Within r²SCAN, Mo50Ni50 metallic glass (remark: a learned potential made the glass; some cells are partly ordered; this method failed its lab check) is found to have a thermal conductivity at 100 K of 2.74 W m⁻¹ K⁻¹, a thermal conductivity at 150 K of 3.91 W m⁻¹ K⁻¹, a thermal conductivity at 200 K of 5.02 W m⁻¹ K⁻¹, a thermal conductivity at 250 K of 6.10 W m⁻¹ K⁻¹, a thermal conductivity at 400 K of 9.37 W m⁻¹ K⁻¹ and a thermal conductivity at 500 K of 11.6 W m⁻¹ K⁻¹. K3ScNp2O9 (P-3m1, no. 164) was studied in r²SCAN, where its d_NN(Np–O) equals 2.01 Å, its d_NN(Sc–O) equals 2.12 Å and its d_NN(K–O) equals 2.92 Å. Bi2InS4I (C2/m, no. 12) was studied in RS-DDH, where its calculated lowest direct band-gap energy E_dir equals 2.190 eV. the Ir3Co(100) surface (I4/mmm, no. 139) (film thickness 7.5 Å) was studied in LDA, where its near-Fermi-level density of states (DOS, window half-width ≈ 0.2 eV) equals 1.572 states/eV per atom, its spin polarization near E_F equals -17.79 % and its max. atomic spin moment m_s equals 1.642 Bohr magnetons. Within HSE, Mo_Ta in B-Ta2O5 (C2/c, no. 15) (25% Mo doping) is found to have a calculated HOMO-LUMO gap of 1.855 eV, a total spin moment per cell of 1 Bohr magnetons and a max. atomic spin moment m_s of 0.837 Bohr magnetons. Within r2SCAN+rVV10, C30H22Co2N4O10 (P-1) is found to have a bulk modulus of 21 GPa. Ga4P3Sb (P3m1) was studied in GGA-PBEsol, where its V/N equals 22.0 Å³/atom. K3CrO4 (Fmm2, no. 42) was studied in r2SCAN+U, where its K-projected ⟨ω_ph⟩ equals 132 cm-1, its Cr-projected ⟨ω_ph⟩ equals 381 cm-1 and its O-projected ⟨ω_ph⟩ equals 384 cm-1. Sc3C2 (P-3m1, no. 164) (P = 5 GPa) was studied in r²SCAN, where its minimum optical phonon frequency ω_min at the Γ point (imaginary modes negative) equals 139.9 cm-1. WCr5 (Cmmm) was studied in SevenNet-0 (machine-learned potential), where its V/N equals 12.4 Å³/atom. Ta2GaB (P6_3/mmc, no. 194) was studied in r²SCAN, where its R(450 nm) equals 43 %, its R(550 nm) equals 46 %, its R(633 nm) equals 48 % and its R(650 nm) equals 49 %. Within r2SCAN+rVV10, Ba2AtBr3 (P-4m2, no. 115) is found to have a V_zz at the Ba nucleus of -1.30 ×10²¹ V/m², an EFG asymmetry parameter η at the Ba site of 0.91, an absolute value of eQV_zz/h at the barium nucleus of 7.43 MHz, a highest zero-field quadrupole resonance frequency of the Ba nuclei of 4.20 MHz, a V_zz at the At nucleus of 5.58 ×10²¹ V/m² and an EFG asymmetry parameter η at the At site of 0.00. C22H32N2O5 (P1) was studied in r2SCAN+rVV10, where its average Bader charge of C equals 0.31 e, its average Bader charge of H equals 0.06 e, its average Bader charge of O equals -1.22 e and its average Bader charge of N equals -1.30 e. Neutral O_i in HfTi2SnS8 (P3m1, no. 156) (periodic cell with 36 atoms) was studied in HSE06+D3(BJ) (remark: doubtful: the cells may differ in a second way, such as a distortion that only some of them made, so their differences needn't come from the stated change), where its calculated maximum bandgap in the neighbourhood of the Fermi energy equals 1.435 eV and its calculated HOMO-LUMO gap equals 1.435 eV. Within HSE06 + SOC, Cu2MgSe2 (R-3m, no. 166) is found to have a S (undoped, τ ∝ 1/DOS, 900 K) of -696 μV/K. MgCr2Si2 (I4/mmm, no. 139) (double counting: fixed, bands: pbesol, kelvin: 600) was studied in PBEsol+DMFT at 600 K with a fixed double counting, where its smaller of the magnetic-ion shares of the valence and conduction band edge states in DMFT, taken as 0 when no gap exists or a wide band sets it equals 0.00 %. Within r²SCAN, YAG (Y3Al5O12) (Ia-3d) is found to have a formation energy from the elements of -3.58 eV per atom. When it is measured, the formation enthalpy is -7177 kJ/mol (298 K, calorimetry). Ca8Ga2Al (Immm, no. 71) was studied in r²SCAN, where its d_NN(Ca–Ga) equals 3.19 Å, its Ca–Ca nearest-neighbor distance equals 3.25 Å and its d_NN(Ca–Al) equals 3.41 Å. AgC2N3 (Pnma, no. 62) (-2% uniaxial deformation along [001]) was studied in GGA-PBEsol (remark: doubtful: the cell isn't fully relaxed), where its minimum optical phonon frequency ω_min at the Γ point (imaginary modes negative) equals -31.23 cm-1, its mean high-frequency relative permittivity equals 3.687 and its long-wavelength refractive index n_∞ averaged over polarisation directions equals 1.920. La4CmN5 (I4) was studied in HSE, where its calculated minimum direct energy gap equals 0.85 eV. Within r²SCAN, TaNbWSi6 (Fmm2, no. 42) is found to have a near-Fermi-level density of states (DOS, window half-width ≈ 0.2 eV) of 0.244 states/eV per atom. In_Sn in La3Ag4Sn2Ge2 (C2/m, no. 12) (1-in-6 replacement) was studied in HSE, where its substitutional energy equals 0.55 eV. Within EAM (force field), the Mo6Ag(001) surface (Fmmm, no. 69) (film thickness 15.8 Å) is found to have a surface formation energy of 2.13 J/m^2. LiGeS2 (P-1, no. 2) was studied in r²SCAN, where its formation energy from the elements equals -0.82 eV per atom. Zr3CrAl2C2 (P3m1, no. 156) was studied in PET-OMat-S (machine-learned potential), where its minimum optical phonon frequency ω_min at the Γ point (imaginary modes negative) equals 72.99 cm-1. CaLaCu2Si2 (P-3m1, no. 164) was studied in r²SCAN, where its unscreened Drude plasma energy equals 3.67 eV, its smallest eigenvalue of the unscreened plasma frequency tensor equals 1.40 eV, its lowest plasmon energy equals 13.45 eV, its −ε_1/ε_2 at 633 nm equals 0.14, its absorptance averaged over the solar spectrum in the opaque limit equals 46 % and its fraction of daylight transmitted by a 10-nm-thick film equals 39 %. K2LaNpS4 (P2/m, no. 10) was studied in r2SCAN+rVV10 shifted to the HSE06 gap, where its refractive index at 589 nm normal to the ab plane equals 2.18, its refractive index at 589 nm for light polarized along b equals 2.45 and its refractive index n along [100] at λ = 589 nm equals 2.65. Within r²SCAN, LiSr2US5 (Cmc21) is found to have a conduction-band effective mass of 14.00 m0. Ba3PaZr2O9 (P-3m1) was studied in r²SCAN, where its formation energy from the elements equals -3.54 eV per atom. Mo2CrTaN4 (P-3m1, no. 164) was studied in HSE (remark: without LO-TO splitting), where its highest-frequency Γ mode without LO–TO splitting equals 635 cm-1. CsKPH (P3m1) was studied in HSE (remark: doubtful: two programs disagree under PBEsol), where its lattice constant c equals 4.980 Å. Within r²SCAN, Ti6RuBi2 (P-62m, no. 189) is found to have a n(Bi 6p) per atom summed over filled states of 3.8 and a DOS-weighted average of E − E_F over occupied Bi 6p states of -3.79 eV.